Calculated properties

We ran DD-RSH-CAM on ruthenium substituting for manganese (Ru(Mn)) in Mn1 Na1 O4 Rb2 (P2₁/m, monoclinic) (substituted fraction x = 1/4) and found that its calculated widest gap near the Fermi level is 4.205 eV, its calculated gap between filled and empty levels is 4.205 eV, its net spin moment of the cell is 7 μB and its largest spin moment on one atom is 2.329 μB.
When a neutral nitrogen-on-phosphorus antisite (N(P)) in B3 N2 P1 (C222, orthorhombic) (24-atom simulation cell) is calculated with HSE06, the calculated widest gap near the Fermi level is 2.937 eV and the calculated gap between filled and empty levels is 2.937 eV.
We ran MGGAC on a neutral vacancy on the selenium sublattice (V(Se)) in S3 Se1 Sn1 Zr1 (Imm2, orthorhombic) (24-atom simulation cell) and found that its calculated widest gap near the Fermi level is 0.794 eV and its calculated gap between filled and empty levels is 0.000 eV.
When a neutral vacancy on the phosphorus sublattice (V(P)) in Be2 P2 Sr1 (I4/mmm, tetragonal) (25-atom simulation cell) is calculated with HSE06, the calculated widest gap near the Fermi level is 1.100 eV and the calculated gap between filled and empty levels is 0.000 eV.
In experiments on undoped AgAlS2 (I-42d), the band gap is 3.13 eV (single crystal, room-temperature gap). When scandium substituting for aluminum (Sc(Al)) in chalcopyrite AgAlS₂ (I4̄2d, tetragonal) (with 10% scandium) is calculated with HSE06, the calculated widest gap near the Fermi level is 3.166 eV and the calculated gap between filled and empty levels is 3.166 eV.
In the lab, undoped O3 Te1 (R-3c) shows an optical gap of 3.1 eV (at an unstated temperature, by diffuse reflectance). We ran sX-LDA on platinum substituting for tellurium (Pt(Te)) in O3 Te1 (R3̄c, rhombohedral) (substituted fraction x = 1/8) (remark: doubtful: the run may have ended in a false, metastable or unconverged electronic or spin state) and found that its calculated widest gap near the Fermi level is 2.133 eV, its calculated gap between filled and empty levels is 0.000 eV and its largest spin moment on one atom is 0.437 μB.
We ran optB86b-vdW on iodine substituting for chlorine (I(Cl)) in Ba2 Cl1 N1 (R3̄m, rhombohedral) (substituted fraction x = 1/7) and found that its calculated widest gap near the Fermi level is 1.041 eV and its calculated gap between filled and empty levels is 1.041 eV.
We ran HSE06 on ScBi2AlO6 (P21/c) and found that its calculated widest gap near the Fermi level is 3.722 eV and its calculated gap between filled and empty levels is 3.722 eV.
When tin substituting for zirconium (Sn(Zr)) in La₂Zr₂O₇ pyrochlore (substituted fraction x = 1/8) is calculated with r2SCAN, the calculated widest gap near the Fermi level is 4.583 eV and the calculated gap between filled and empty levels is 4.583 eV.
When sulfur substituting for tellurium (S(Te)) (3-fold site) in Sb2 Sn1 Te4 (R3̄m, rhombohedral) (substituted fraction x = 1/16) is calculated with HSE06, the calculated widest gap near the Fermi level is 0.631 eV and the calculated gap between filled and empty levels is 0.631 eV.